Computed values

formula & space group & case & method & remark & result & measured \\
\hline
Mn$_3$RhP$_2$ & Pmc2$_1$, No. 26 & - & r²SCAN + SOC & - & orbital moments (spins along a, Rh) 0.011 μB & - \\
beta-gallium(III) oxide & - & C substitutional on O adjacent to a S substitutional on O & hybrid DFT (HSE06) & C_O–S_O(+4) may not be converged; the host may rearrange around C_O–S_O(+4) & net spin moment (charge +4) 0 μB & - \\
Sc4Mn3Al16 & P4/mmm & - & DFT (r2SCAN) & metallic, and in good metals electrons carry most of the heat & bulk over shear modulus 1.65; longitudinal sound speed 6.99 km/s; transverse sound speed 4.04 km/s; mean sound speed 4.49 km/s; Debye temperature 519 K; minimum lattice thermal conductivity 1.3 W/(m K) & - \\
Pd4As & P-421c & - & DFT (r2SCAN) & - & formation energy -0.3 eV/atom & - \\
CuAg$_2$ & I4/mmm, No. 139 & - & DFT (r2SCAN) & - & bulk modulus 115 GPa & - \\
CsLiHfSe$_3$ & Cmcm, No. 63 & - & r²SCAN+rVV10 & - & volume 27 Å³/atom & - \\
α-Zr & P63/mmc & - & hybrid DFT (HSE06) & - & elastic constant C33 180 GPa; elastic constant C44 48.0 GPa; elastic constant C66 55.0 GPa & C33 = 165 GPa (hexagonal, single crystal, 298 K), C44 = 32 GPa (hcp, single crystal, 298 K), C66 = 35.5 GPa (α, single crystal) \\
CaScPt$_2$ & P4/mmm, No. 123 & - & DFT (r2SCAN) & - & superconducting temperature at other mu star (0.10) 0.00 K; superconducting temperature at other mu star (0.16) 0.00 K & - \\
Na$_2$ZnH$_4$ & Pnma, No. 62 & - & r²SCAN + SOC & - & valence spin splitting 0.00 meV; valence spin splitting coefficient α 0.00 eV Å; conduction spin splitting 0.00 meV; conduction spin splitting coefficient α 0.00 eV Å & - \\
Ni$_3$Sb & Pm$\bar{3}$m, No. 221 & - & revTPSS & - & volume 12 Å³/atom & Ni3Sb (Pmmn): volume = 13.02 Å³/atom (diffraction) \\
Y$_3$Sc$_2$S$_7$ & Cm, No. 8 & - & DFT (r2SCAN) & - & states at the Fermi level 0.13 per eV per atom & - \\
NiS$_3$O$_9$ & Cc, No. 9 & - & r²SCAN+U & - & electron effective mass 7.10 m_e & - \\
Pd$_5$Al$_2$ & Pnma, No. 62 & - & DFT (r2SCAN) & - & electrons per atom (filled shells, Pd 4d) 9.4; band centre from the Fermi level (filled shells, Pd 4d) -3.12 eV; electrons per atom (filled shells, Al 3p) 1.9; band centre from the Fermi level (filled shells, Al 3p) -4.02 eV & - \\
MnTe2 & R-3m & - & r²SCAN+rVV10 & - & reflectance (450 nm) 41 %; reflectance (550 nm) 45 %; reflectance (633 nm) 45 %; reflectance (650 nm) 45 % & - \\
titanium tetrafluoride & Pnma, No. 62 & - & r²SCAN+rVV10 & - & highest phonon frequency 842 cm-1; highest longitudinal phonon frequency at gamma 842 cm-1; mean phonon frequency 314 cm-1; Debye temperature of the mean phonon frequency 602 K; widest phonon gap 22 cm-1; zero point energy 58.3 meV/atom & - \\
Cs$_2$LiEuBr$_6$ & Fm$\bar{3}$m, No. 225 & - & r²SCAN+rVV10 & - & magnetic moment 0.0 μB/atom & - \\
Sc$_2$AgAuSn$_2$ & Pm, No. 6 & 119Sn Mössbauer resonance & DFT (r2SCAN) & - & mean isomer shift against CaSnO3 or SnO2 1.66 mm/s & - \\
SRO & C2/m, No. 12 & (001) surface, Sr termination above O & DFT (r2SCAN) & - & outer atoms move out from slab middle (Sr) -0.57 Å & - \\
Nb3GaC & Cmcm & (130) surface & RPBE & - & adsorption energy of O by RPBE -1.98 eV & - \\
Bi$_2$Si$_3$O$_9$ & P6$_3$/m, No. 176 & Si interstitial, in the growth regime where the defect forms most readily & r²SCAN with HSE06 band edges & - & formation energy with Fermi level in mid gap 5.69 eV & - \\
Cu$_3$ScTe$_3$ & R$\bar{3}$, No. 148 & - & r²SCAN shifted to the HSE06 gap & - & calculated onset above band gap 0.35 eV; onset of direct absorption at 10 per μm 1.68 eV; direct absorption at 589 nm 27 per μm; efficiency of an ideal solar cell 0.5 μm thick by direct absorption 23.1 % & - \\
CoPt2 & Cmcm & - & DFT (r2SCAN) & metallic, and in good metals electrons carry most of the heat & bulk over shear modulus 2.60; longitudinal sound speed 4.46 km/s; transverse sound speed 2.25 km/s; mean sound speed 2.52 km/s; Debye temperature 310 K; minimum lattice thermal conductivity 0.85 W/(m K) & - \\
TlLuTe$_2$ & P6$_3$/mmc, No. 194 & - & DFT (r2SCAN) & - & volume 34 Å³/atom & - \\
Co$_2$RhSi & P4$_2$/mnm, No. 136 & - & DFT (r2SCAN) & - & volume 12 Å³/atom & - \\
ThCr$_2$B$_6$ & Immm, No. 71 & - & DFT (r2SCAN) & - & formation energy -0.6 eV/atom & - \\
RuIr$_3$ & Pm$\bar{3}$m, No. 221 & - & vdW-DF-cx & - & density of states within about 0.2 eV of the Fermi level 0.928 states/eV per atom; mean Fermi velocity 6.400 10⁵ m/s; energy relative to the I4/mmm structure -0.98 meV/atom & - \\
ordered Mg$_{0.5}$Cd$_{0.5}$Se & R3m, No. 160 & - & r²SCAN+rVV10 shifted to the HSE06 gap & - & calculated onset above band gap 0.04 eV; onset of direct absorption at 10 per μm 3.49 eV; direct absorption at 589 nm 0.00 per μm; efficiency of an ideal solar cell 0.5 μm thick by direct absorption 14.9 % & - \\
Ni3Rh2O6 & C2/m & (131) surface & the study of adsorption in HSE06 (starting from r²SCAN's structures) & - & adsorption energy of H2O by HSE06 -0.82 eV; adsorption energy of NH3 by HSE06 -1.35 eV; adsorption energy of H2O less that of NH3 by HSE06 0.53 eV & - \\
Heusler Co$_2$HfGa & - & - & DFT (r2SCAN) & - & log moment slope with log volume 1.76; hydrostatic bulk modulus 164 GPa & - \\
K2Sm2NpSe6 & C2/m & - & r²SCAN+rVV10 & 4f levels left out & energy above hull 28 meV/atom; density 5.16 g/cm³; net moment without 4f moments 0.00 μB per formula unit & - \\
Sc$_3$RuC$_4$ & C2/m, No. 12 & (100) surface, Sc termination above 2 C & DFT (r2SCAN) & - & outer atoms move out from slab middle (Sc) -0.14 Å & - \\
thallium gallium diselenide & I4/mcm, No. 140 & p-type transport & HSE06 + SOC & - & highest power factor over relaxation time (300 K) 6.6 ×10¹⁰ W/(m K² s); highest power factor over relaxation time (600 K) 14 ×10¹⁰ W/(m K² s); highest power factor over relaxation time (900 K) 22 ×10¹⁰ W/(m K² s) & - \\